Computed values

With DFT-PBEsol, we obtain for hexagonal perovskite Ta4Ba5O15 a unit-cell parameter a of 5.763 Å and a lattice constant c of 11.763 Å. In experiments on it, a = 5.789, c = 11.82 Å (298 K, powder X-ray diffraction). With r²SCAN+D3(BJ), we obtain for SnZr2S2Se4 [P3m1, trigonal] (+1.2% uniaxial strain parallel to [11-20]) a unit-cell parameter a of 3.758 Å, a lattice constant c of 18.20 Å, a mass density of 5.046 g/cm³, a ⟨dNN⟩ of 2.636 Å, a minimum first-shell coordination distance d_min of S of 2.563 Å and a longest S bond length in the first coordination shell of 2.614 Å. With MS2, we obtain for defect chalcopyrite In2ZnTe4 a unit-cell parameter a of 6.155 Å and a lattice constant c of 12.391 Å. Experimentally, In2ZnTe4 (I-4) has a = 6.122, c = 12.24 Å (defect chalcopyrite, 298 K). Calculations on Ni substituting for Al (Ni_Al) (next to 8 Al and 4 Mn) in Al8Mn5 [R3m, rhombohedral] (substitution level 1/16) with DFT-PBEsol (remark: doubtful) yield a unit-cell parameter a of 12.39 Å, a lattice constant c of 7.623 Å, an average bond length at the dopant site (12 nearest neighbors) of 2.575 Å and a volume change per atom of -1.280 %. Calculations on GaFe2Mn [Immm, orthorhombic] with DFT-r2SCAN yield a unit-cell parameter a of 3.197 Å, a unit-cell parameter b of 3.966 Å, a lattice constant c of 8.087 Å, a mass density of 7.655 g/cm³, a ⟨dNN⟩ of 2.547 Å and a separation of the closest pair of atoms of 2.547 Å. With rVV10, we obtain for C5H10N2O5 [C2/c, monoclinic] (1.5 GPa) a unit-cell parameter a of 18.83 Å, a unit-cell parameter b of 6.348 Å, a lattice constant c of 5.940 Å, a mass density of 1.667 g/cm³, a ⟨dNN⟩ of 1.109 Å and a minimum first-shell coordination distance d_min of N of 1.021 Å. Experiment gives C5H10N2O5 (C2/c) a = 18.725, b = 6.512, c = 6.421 Å (150 K, X-ray diffraction, on the paper's own axes). Calculations on Co substituting for Cu (site 1 of 2) in Ba2YCu4O8 [Cmmm] (12.5% Co) with DFT-r2SCAN yield a unit-cell parameter a of 3.852 Å, a unit-cell parameter b of 27.29 Å, a lattice constant c of 3.856 Å, an average bond length at the dopant site (4 nearest neighbors) of 1.833 Å and a volume change per atom of 0.777 %. Calculations on chalcopyrite GaCuTe2 with rev-vdW-DF2 yield a unit-cell parameter a of 6.058 Å and a lattice constant c of 12.096 Å. Experiment gives it a = 6.013, c = 11.92 Å (chalcopyrite). Calculations on Ni3CuCa8 [Pm, monoclinic] with DFT-r2SCAN yield a unit-cell parameter a of 6.019 Å, a unit-cell parameter b of 4.035 Å, a lattice constant c of 14.51 Å, a mass density of 2.639 g/cm³, a ⟨dNN⟩ of 2.738 Å and a cell angle beta (conventional cell) of 90.01 °. With DFT-HSE06, we obtain for ordered CsNa0.5Li0.5Te0.25Se0.75 [Fmm2, orthorhombic] (3 GPa) a unit-cell parameter a of 9.522 Å, a unit-cell parameter b of 9.569 Å, a lattice constant c of 15.60 Å, a mass density of 4.466 g/cm³, a ⟨dNN⟩ of 3.029 Å and a minimum first-shell coordination distance d_min of Se of 2.738 Å. Calculations on S substituting for O (S_O) (site 2 of 4) in Bi2SrO4 [C2/m, monoclinic] (x_S = 6.25%) with rVV10 yield a unit-cell parameter a of 20.81 Å, a unit-cell parameter b of 4.376 Å, a lattice constant c of 6.332 Å, an avg. dopant–NN distance of 2.506 Å and a volume change per atom of 7.657 %. With DFT-r2SCAN, we obtain for ZnCuLa4 [P4/mmm, tetragonal] a unit-cell parameter a of 3.781 Å, a lattice constant c of 12.62 Å, a mass density of 6.302 g/cm³, a ⟨dNN⟩ of 3.161 Å and a separation of the closest pair of atoms of 3.126 Å. Calculations on CsErZnTe3 [Cmcm] with HSEsol yield a unit-cell parameter a of 4.339 Å, a unit-cell parameter b of 16.830 Å and a lattice constant c of 11.465 Å. Experimentally, it has a = 4.36, b = 16.706, c = 11.534 Å (153 K, diffraction, on the paper's own axes). Calculations on TiSiC2 [P63mc] with DFT-r2SCAN yield a unit-cell parameter a of 3.184 Å, a lattice constant c of 10.68 Å, a mass density of 3.544 g/cm³, a ⟨dNN⟩ of 1.931 Å, a minimum first-shell coordination distance d_min of Ti of 1.999 Å and a longest Ti bond length in the first coordination shell of 2.079 Å. With DFT-r2SCAN, we obtain for MoNbTaP3 [Cm, monoclinic] a unit-cell parameter a of 8.685 Å, a unit-cell parameter b of 3.296 Å, a lattice constant c of 6.588 Å, a mass density of 8.318 g/cm³, a ⟨dNN⟩ of 2.492 Å and a cell angle beta (conventional cell) of 101.5 °. Calculations on V2MgO6 [C2/m, monoclinic] (biaxially strained by -0.8% in the (010) plane) with DFT-HSE06 yield a unit-cell parameter a of 9.880 Å, a unit-cell parameter b of 3.508 Å, a lattice constant c of 6.877 Å, a mass density of 3.130 g/cm³, a ⟨dNN⟩ of 1.720 Å and a minimum first-shell coordination distance d_min of V of 1.610 Å. Experiment gives V2MgO6 (monoclinic brannerite-type, C2/m) a = 9.296, b = 3.5, c = 6.741 Å (powder XRD, on the paper's own axes).